{"formula": "CdGaWO5", "sg": "C2/c", "xc": "hybrid DFT (HSE06)", "calculated electronic band gap [eV]": 1.1}
{"formula": "Ru3Si", "sg": "P4/mmm", "xc": "DFT-PBEsol", "calculated electronic band gap [eV]": 0.0}
{"formula": "trigonal calcium magnesium zinc arsenide CaMgZnAs₂", "sg": "P3m1, No. 156", "xc": "hybrid DFT (HSE06)", "calculated electronic band gap [eV]": 1.6}
{"formula": "CdAlSbTe", "sg": "R3m", "xc": "DD-r2SCANH with spin-orbit coupling", "calculated electronic band gap [eV]": 1.8}
{"formula": "rhombohedral NaAlSnPbO₆", "sg": "R3, No. 146", "xc": "hybrid DFT (HSE06)", "calculated electronic band gap [eV]": 2.4}
{"formula": "tetragonal Rh₄Ir₄Pt₅ intermetallic", "sg": "I4/m, No. 87", "xc": "DFT (r2SCAN)", "calculated electronic band gap [eV]": 0.0}
{"formula": "monoclinic lanthanum oxyorthosilicate", "sg": "C2/c, No. 15", "xc": "hybrid DFT (HSE06)", "calculated electronic band gap [eV]": 6.4, "lab value": "La2SiO5 (P21/c): optical gap = 4.94 eV (undoped, indirect-allowed Tauc plot, diffuse reflectance)"}
{"formula": "rhombohedral strontium dysprosium rhodium oxide Sr₃DyRhO₆", "sg": "R3̄c, No. 167", "xc": "hybrid DFT (HSE06)", "remark": "4f levels left out", "calculated electronic band gap [eV]": 4.1}
{"formula": "BaMgGeSe4", "sg": "P21/m", "xc": "hybrid DFT (HSE06)", "calculated electronic band gap [eV]": 2.1}
{"formula": "AuCu3", "sg": "P4/nmm", "xc": "WC", "calculated electronic band gap [eV]": 0.0, "lab value": "AuCu3 (phase not stated): band gap = 0 eV (metallic, no gap)"}
{"formula": "tetragonal SrAu₄ZnIn intermetallic", "sg": "I4̄m2, No. 119", "xc": "hybrid DFT (HSE06)", "calculated electronic band gap [eV]": 0.0}
{"formula": "Sr3CaV4O12", "sg": "P2/m", "xc": "r2SCAN+U", "calculated electronic band gap [eV]": 0.1}
{"formula": "hexagonal lanthanum iridium gold boride LaIr₃AuB", "sg": "P6/mmm, No. 191", "xc": "DFT (r2SCAN)", "calculated electronic band gap [eV]": 0.0}
{"formula": "BaCu2GeS4", "sg": "P3121", "case": "on the r2SCAN structure", "xc": "HSE06 with spin-orbit coupling", "calculated electronic band gap [eV]": 2.4, "lab value": "band gap = 2.47 eV (powder)"}
{"formula": "rhombohedral nickel manganese aluminum oxide NiMnAl₂O₆", "sg": "R3, No. 146", "xc": "hybrid DFT (HSE06)", "calculated electronic band gap [eV]": 3.0}
{"formula": "K2CuVSe4", "sg": "Fddd", "xc": "hybrid DFT (HSE06)", "calculated electronic band gap [eV]": 1.9}